Calculated properties

When K2ZnBr4 (P21) is measured, the volume is 32.63 Å³/atom (144 K, diffraction). Calculations on ferroelectric alpha-K2ZnBr4 (space group P21) with HSEsol yield a volume per atom of 34 Å³/atom. With r²SCAN fit to orders, mean field, we obtain for rhombohedral potassium ruthenium oxide KRuO3 (space group #148) (transition: Néel) a T_N^MF (total-energy mapping) of 1111 K.